r2SCAN+rVV10 run on BiIn3Te2 (I4/mmm) finished: bulk modulus B = 49 GPa
DFT-r2SCAN run on TiNb2Pt (Ama2) finished: Vzz at the Ti nucleus = 1.14 ×10²¹ V/m², electric field gradient asymmetry η at the titanium nucleus = 0.14, magnitude of the Ti quadrupole coupling constant = 6.79 MHz, highest-frequency Ti NQR line = 1.45 MHz
DFT-r2SCAN run on Sr3CaMg8 (R3m) finished: Bader partial charge averaged over Sr sites = 1.18 e, Bader partial charge averaged over Ca sites = 1.25 e, Bader partial charge averaged over Mg sites = -0.60 e
DFT-r2SCAN run on Y2BiSbO8 (Cmmm) finished: Bader partial charge averaged over Y sites = 2.28 e, Bader partial charge averaged over Bi sites = 2.61 e, Bader partial charge averaged over Sb sites = 3.05 e, Bader partial charge averaged over O sites = -1.28 e
r2SCAN+U run on FeTiF6 (P-1) finished: [101] hole mass = 8.3 m₀
PET-OMat-S (machine-learned potential) run on Cd4MgSe4Te (Imm2) finished: wavenumber of the lowest-lying optical phonon at the Brillouin zone centre (negative if imaginary) = 31.38 cm-1
DFT-r2SCAN run on Mg3Pd6Cu (P21/m) finished: DOS at EF = 0.24 per eV per atom
r2SCAN+rVV10 run on P63/mmc AuSn(10-11)/Fd-3m ZnAl2S4(110) interface (remark: this method failed a lab check: work of separation) finished: separation work = 0.67 J m-2
r2SCAN+U run on NbVO4 (Cmm2) finished: B/G = 2.38, longitudinal speed of sound = 7.83 km/s, S-wave velocity VS = 4.07 km/s, Debye velocity = 4.55 km/s, Debye temperature = 607 K, κph,min = 1.8 W/mK
DFT-HSE06 run on C9H24Ga2N2 (P2/c) finished: computed min. direct gap = 6.17 eV, computed Eg^SOC = 6.12 eV
a dielectric-dependent hybrid+SOC run on CaHfO3/YSc0.75Lu0.25O3 on YSc0.75Lu0.25O3(001) finished: valence band lineup (CaHfO3 measured from YSc0.75Lu0.25O3) = -0.759 eV, computed band gap of CaHfO3 = 6.716 eV, computed band gap of YSc0.75Lu0.25O3 = 6.501 eV
DFT-r2SCAN run on ScHfFeCo (P4mm) finished: nearest-neighbour bond length d(Hf–Fe) = 2.67 Å, nearest-neighbour bond length d(Hf–Co) = 2.70 Å, nearest-neighbour bond length d(Sc–Fe) = 2.74 Å
DFT-r2SCAN run on Sc3Pd2AuIn3 (P-62m) finished: ratio of absorption cross-section to particle volume for a small sphere suspended in water at wavelengths of 400 to 700 nm = 17 μm²/μm³, ratio of absorption cross-section to particle volume for a small sphere suspended in water at wavelengths of 700 to 1350 nm = 3.2 μm²/μm³
r2SCAN+SOC run on Y2MgGe2 (P4/mbm), hole transport (remark: The undoped crystal's own electrons and holes change the coefficient by 10 μV/K or more up to 10²¹ per cm³ at 300 K, up to 10²¹ at 600 K and up to 10²¹ at 900 K, and the second set's often at heavier doping and lower temperature too. Those values hang on the overlap, and on giving electrons and holes the same relaxation time. r2SCAN can close a real gap. HSE06 gives these bands no gap) finished: peak relaxation-time-normalized power factor at 300 K = 0.070 ×10¹⁰ W/(m K² s), peak relaxation-time-normalized power factor at 600 K = 0.28 ×10¹⁰ W/(m K² s), peak relaxation-time-normalized power factor at 900 K = 0.69 ×10¹⁰ W/(m K² s)
DFT-r2SCAN run on RhIrPd (Pmmn) finished: imaginary part of the interband dielectric function at 0.5 eV = 217, imaginary part of the interband dielectric function at 0.75 eV = 154, imaginary part of the interband dielectric function at 1 eV = 86, imaginary part of the interband dielectric function at 1.25 eV = 53, imaginary part of the interband dielectric function at 1.5 eV = 42, imaginary part of the interband dielectric function at 2 eV = 29
r2SCAN+U run on Ba2NiRuO6 (Fm-3m) finished: local magnetic moment on Ni = 1.73 μ_B, local magnetic moment on Ru = 1.10 μ_B, local magnetic moment on O = 0.11 μ_B
DFT-r2SCAN run on Sr3Ca2Pt4Zn2P6 (P-3m1) finished: theoretical density = 6.76 g cm⁻³, E_compound − E_competing phases = 24 meV/atom, E_coh = 4.39 eV per atom, density of states at the Fermi energy = 0.33 per eV per atom
r2SCAN+rVV10 run on BiF5 (C2/c) finished: V/N = 14 Å^3/atom [experimental value: BiF5 (I4/m): volume 15.26 Å³/atom (diffraction)]
DFT-r2SCAN run on K4Y3BiO8 (R-3m) finished: energy above hull (E_hull) = 23 meV/atom, E_coh = 5.16 eV per atom, theoretical density = 4.83 g cm⁻³, ΔHf (incl. SOC) = -2.583 eV per atom
DFT (LDA) run on VNi (P4/mmm), +1% uniaxial strain along [001], other dimensions held finished: density of states within about 0.2 eV of the Fermi energy = 0.929 states/eV per atom, avg. Fermi velocity vF = 3.633 10⁵ m/s
revTPSS run on Zr3GeO8 (C2/m) finished: computed Eg = 2.4 eV
DFT-r2SCAN run on La2MoN4 (P21/c) finished: B/G = 2.27, longitudinal speed of sound = 5.54 km/s, S-wave velocity VS = 2.92 km/s, Debye velocity = 3.26 km/s, Debye temperature = 385 K, κph,min = 0.99 W/mK
DFT-r2SCAN run on Sc4GaSbN (Cmcm) finished: E_form = -1.2 eV per atom
evGW+BSE run on KTlCl4 (I41/a), (100)-plane biaxial strain: +4.5% finished: binding energy Eb of the lowest-energy direct exciton = 1.703 eV, energy of the first bright exciton = 4.424 eV, refractive index at λ = 589 nm from the Bethe–Salpeter equation = 1.661
r2SCANh run on SrLu2HfO6 (R-3), (0001)-plane biaxial strain: +2% finished: computed Eg = 5.1 eV
r2SCAN+rVV10 run on AuSn2Se4 (Cc) finished: imaginary part of the interband dielectric function at 0.5 eV = 7.9, imaginary part of the interband dielectric function at 0.75 eV = 15, imaginary part of the interband dielectric function at 1 eV = 10, imaginary part of the interband dielectric function at 1.25 eV = 7.9, imaginary part of the interband dielectric function at 1.5 eV = 8.0, imaginary part of the interband dielectric function at 2 eV = 6.8
DFT-r2SCAN run on Ti3CrN2 (Imma) finished: density of states within about 0.4 eV of the Fermi energy = 0.591 states/eV per atom, spin polarization near the Fermi level = 21.98 %, largest on-site spin moment = 2.520 μ_B
r2SCAN+rVV10 shifted to the HSE06 gap run on LiTlPaTe3 (P21/m) finished: computed absorption onset energy minus bandgap = 0.30 eV, direct-transition absorption onset at α = 10 × 10⁴ cm⁻¹ = 3.54 eV, α at 589 nm (direct transitions only) = 0.00 per μm, photovoltaic efficiency limit of a 0.5 μm film from direct optical transitions = 12.3 %
r2SCAN+rVV10 run on Li2CaNpCl8 (P-1) finished: energy above hull (E_hull) = 38 meV/atom, E_coh = 4.03 eV per atom, theoretical density = 3.04 g cm⁻³, ΔHf (incl. SOC) = -2.288 eV per atom
DFT-r2SCAN run on SrCaAg2O4 (C2/c) finished: E_form = -1.7 eV per atom
DFT-r2SCAN run on Cd2HgZn3S6 (P3m1), Cl_S (next to 1 Hg and 3 Zn), 1 of 18 replaced (remark: doubtful: the moment doesn't fit the electron count, so bands are partly filled on this k-mesh) finished: computed width of the largest electronic gap close to EF = 0.921 eV, computed gap between the highest occupied and lowest unoccupied levels = 0.000 eV
r2SCAN+U run on CeVSbO6 (P-31c) finished: μ_0M_s = 0.20 T